- Ni$_3$P$_4$Sc$_2$ (P$\bar{4}$m2), (102) face, spin-unpolarized: r2SCAN surface energy per unit area 1.35 J m-2
- Al$_2$La$_6$Pd (P$\bar{6}$2m): r2SCAN bulk modulus 34 GPa
- PdZn2 (Cmm2): r2SCAN bulk modulus 138 GPa
- Cu$_3$S$_3$Sc (R$\bar{3}$): r2SCAN conduction-band effective mass parallel to the ab plane 1.3 m_0, electron effective mass along the c axis 0.90 m_0
- MoCrIr2 (I4/mmm): r2SCAN max. atomic-sphere spin moment m$_s$ 2.30 Bohr magnetons
- AsCoTi (Pnma), neutral As vacancy, As-rich limit: r2SCAN formation energy 4.02 eV
- Ruddlesden-Popper Ba$_2$O$_4$Zr: r2SCAN0 cell volume per atom 16.7 A^3/atom; vs measured: volume 17.16 Å³/atom (diffraction)
- Al$_9$Mn$_4$ (Fmm2): r2SCAN total magnetic moment per atom 0.00 Bohr magnetons per atom
- AlPd$_9$Ta$_2$ (P4/mmm): r2SCAN magnitude of C$_Q$(Al) 0.178 MHz, highest-frequency Al NQR line 0.053 MHz
- MgO$_3$Zr (R$\bar{3}$c): r2SCAN cell volume per atom 12.1 A^3/atom
- Ag$_4$CaPd (F$\bar{4}$3m), under biaxial strain of +1% in the (111) plane: r2SCAN minimum optical phonon frequency ω$_{min}$ at the Γ point (imaginary modes negative) 29.13 cm-1
- Au$_3$KNa$_2$P$_2$ (R$\bar{3}$m): r2SCAN+SOC (remark: doubtful) conduction-band effective mass 0.16 m_0
- Ag$_3$Ge$_5$P$_6$ (I$\bar{4}$3m): r2SCAN highest electromechanical coupling k² in the thickness-shear mode 0.2 %, largest thin-film piezoelectric coefficient e$_{31}$,f 0.12 C/m², max. energy harvesting FoM 0.1 GPa
- AsB$_3$O$_6$ (C2): r2SCAN c$_V$(298 K) 0.675 J g⁻¹ K⁻¹
- AsIn$_8$Sb$_7$ (F$\bar{4}$3m), (111) face: r2SCAN surface energy per unit area 0.55 J m-2
- trigonal Ho$_2$O$_2$Se(0001) with a cubic BaSe(100) overlayer: r2SCAN+rVV10 with HSE06 band edges (remark: 4f levels left out) valence band step from Ho$_2$O$_2$Se to BaSe -0.0375 eV, conduction band step from Ho$_2$O$_2$Se to BaSe -0.333 eV
- CuMg$_2$ (Fddd): optB86b-vdW lattice parameter a 5.245 angstrom, lattice parameter b 8.985 angstrom, c 18.231 angstrom; vs measured: a = 5.284, b = 9.07, c = 18.25 Å (diffraction, on the paper's own axes)
- N$_2$Ta$_3$V (P3m1): PET-OMat-S (machine-learned potential) minimum optical phonon frequency ω$_{min}$ at the Γ point (imaginary modes negative) 47.80 cm-1
- La3Ir2CuIn3 (P-62m): r2SCAN R(450 nm) 53 %, R(550 nm) 52 %, R(633 nm) 59 %, R(650 nm) 60 %
- CrMnPt$_{14}$ (P4/mmm): r2SCAN Cr 3d PDOS per atom integrated over occupied states 4.8, normalized first moment of the occupied Cr 3d projected density of states about E$_F$ -2.26 eV, Mn 3d PDOS per atom integrated over occupied states 5.5, normalized first moment of the occupied Mn 3d projected density of states about E$_F$ -2.94 eV, Pt 5d PDOS per atom integrated over occupied states 8.9, normalized first moment of the occupied Pt 5d projected density of states about E$_F$ -3.47 eV
- H$_7$LiMg$_2$Ru (P6$_3$/mmc), antisite Ru on the Mg sublattice, atomic chemical potentials pinned by the products of host decomposition: r2SCAN with HSE06 band edges (remark: further charges may be stable) formation energy ΔE$_f$ with the Fermi level at the center of the bandgap 4.32 eV
- AuCuMgZr (F$\bar{4}$3m): r2SCAN Zr 4d PDOS per atom integrated over occupied states 3.5, normalized first moment of the occupied Zr 4d projected density of states about E$_F$ -2.20 eV, Cu 3d PDOS per atom integrated over occupied states 9.7, normalized first moment of the occupied Cu 3d projected density of states about E$_F$ -2.97 eV, Au 5d PDOS per atom integrated over occupied states 9.6, normalized first moment of the occupied Au 5d projected density of states about E$_F$ -5.39 eV
- As$_3$In$_4$P (P$\bar{4}$3m), H interstitial: DD-RSH-CAM (+/0) donor level above the valence band 0.71 eV, (+/0) donor level below the conduction band 0.00 eV
- K3InI4 (Cmmm): r2SCAN + spin-orbit coupling r²SCAN energy gap with spin-orbit interaction 3.20 eV